Simulation summary

Na3AuIn2 [Fd-3m, no. 227] | r²SCAN | field gradient Vzz (Na): 1.15 ×10²¹ V/m² | field gradient's asymmetry (Na): 0.62 | quadrupole coupling size (Na): 2.90 MHz | highest NQR line (Na): 1.54 MHz | field gradient Vzz (In): -0.65 ×10²¹ V/m² | field gradient's asymmetry (In): 0.00
CsMgTiI6 [C2, no. 5] | r2SCAN+U+rVV10 | hole mass (at 2° from the normal to the bc plane): 2.4 m_e | hole mass (at 2° from c): 16 m_e | hole mass (along b): 40 m_e
K2GaAs2 [P2_1/c, no. 14] | r2SCAN+rVV10 | volume: 30.8 Å³ per atom [experimental value: volume 31.43 Å³/atom (diffraction)]
HfTiInAl [P4mm, no. 99] | r²SCAN | magnetisation: 0.059 T | spin polarisation at Fermi level: -33 %
Pd2Si (palladium silicide) [R-3m, no. 166] | HSE | theoretical band gap: 0.00 eV [experimental value: Pd2Si (P-62m): band gap 0 eV (a metal, no gap)]
Mn2Bi [P4/nmm] | r²SCAN (remark: not the ground state) | net moment: 2.62 μB per atom
LiGa(SeO3)2 [I-42d], at 300 K | r²SCAN | median free path (heat carriers): 32 nm | median speed (heat carriers): 2.4 km/s | median lifetime (heat carriers): 11 ps
La8As3P3N [R-3m, no. 166] | r2SCAN+rVV10 | plasma frequency: 2.46 eV | rms Fermi velocity: 4.10 ×10⁵ m/s | resistivity times mean free path: 35.1 ×10⁻¹⁶ Ω m² | lowest plasma frequency: 2.33 eV | highest plasma frequency: 2.53 eV | resistivity times mean free path along best axis: 33.6 ×10⁻¹⁶ Ω m²
BiN2F5 [Immm, no. 71], electrons in the conduction band | r2SCAN + spin-orbit coupling | Seebeck coefficient at 900 K (doping 1e+18 per cm³): -718 μV/K | Seebeck coefficient at 900 K (doping 1e+19 per cm³): -520 μV/K | Seebeck coefficient at 900 K (doping 1e+20 per cm³): -324 μV/K | Seebeck coefficient at 900 K (doping 1e+21 per cm³): -146 μV/K
La7Sn3 [C2/m, no. 12] | r²SCAN | states at Fermi level with spin-orbit coupling: 1.05 per eV per atom
SrCaGe [Pnma, no. 62], face: (1 0 0), atoms: as cut | a search for surface states (r2SCAN) | theoretical part of the gap that surface states fill: 0.62 eV | theoretical reach of filled surface states into the gap: 0.30 eV | theoretical reach of empty surface states into the gap: 0.31 eV
MgWFe4 [F-43m, no. 216] | r²SCAN | interband ε2 (3 eV): 20 | interband ε2 (5 eV): 7.9
SrGaH5 [Pnma, no. 62] | r²SCAN | energy above hull: 24 meV/atom | cohesive energy: 2.63 eV/atom | density: 3.06 g/cm³
CdTiN2 [R-3m, no. 166] | r2SCAN+SOC | hole mass (harmonic mean over directions): 0.341 m_e
MgMn2Zn [Fm-3m] | r²SCAN | density: 5.34 g/cm³ | energy above competing phases: 78 meV/atom | cohesive energy: 2.41 eV/atom | states at Fermi level: 0.31 per eV per atom
MoBr3 [P63/mcm] | r2SCAN+U+rVV10 | shear modulus: 6 GPa | Young's modulus: 16 GPa
ordered Mg0.5Hg0.5Se [P3m1, no. 156] | r2SCAN + spin-orbit coupling (remark: The undoped crystal's own electrons and holes change the coefficient by 10 μV/K or more up to 10¹⁸ per cm³ at 600 K and up to 10¹⁹ at 900 K, and the second set's often at heavier doping and lower temperature too. Those values, of which some even have their sign reversed, hang on the gap, and on giving electrons and holes the same relaxation time. r2SCAN usually makes a gap too narrow. HSE06 gives these bands a gap of 1.03 eV) | undoped Seebeck coefficient with scattering by density of states (600 K): -510 μV/K | undoped Seebeck coefficient with scattering by density of states (900 K): -331 μV/K
Ni0.5Co0.5Ta2O6 [P42/mnm], random alloy | r2SCAN+U | mean nearest neighbour distances (Ni–O): 2.09 Å | mean nearest neighbour distances (Co–O): 2.11 Å
TiNiCu2 [P4/nmm, no. 129] | MACE-MPA-0 (machine-learned potential) | energy of formation: -0.17 eV per atom
Ho2Ni3B6 [Cmmm, no. 65] | r²SCAN | nearest neighbours (B–B): 1.73 Å | nearest neighbours (Ni–B): 2.12 Å | nearest neighbours (Ho–B): 2.71 Å
ZrCuSiAs [P4/nmm, no. 129] | r²SCAN | absorption of a small sphere in water (400 to 700 nm): 12 μm²/μm³ | absorption of a small sphere in water (700 to 1350 nm): 5.0 μm²/μm³
Nd3Ni13B2 [P6/mmm, no. 191] | rev-vdW-DF2 (remark: 4f moments left out) | spin moment of Ni: 0.24 μB
ZrCuSi2 [P4/nmm, no. 129] | r²SCAN | resistivity at 300 K (a): 19 μΩ cm | resistivity at 300 K (c): 36 μΩ cm
Hf3N4 (hafnium(IV) nitride) [C2/m, no. 12], point defect Va_{N}, Wyckoff 4i, x = 0.15, y = 0, z = 0.34, growth conditions giving the defect its lowest formation energy | r2SCAN with HSE06 band edges (remark: further charges may be stable) | formation energy with Fermi level at valence band top (charge +3): -2.91 eV | formation energy with Fermi level at valence band top (charge +2): -1.69 eV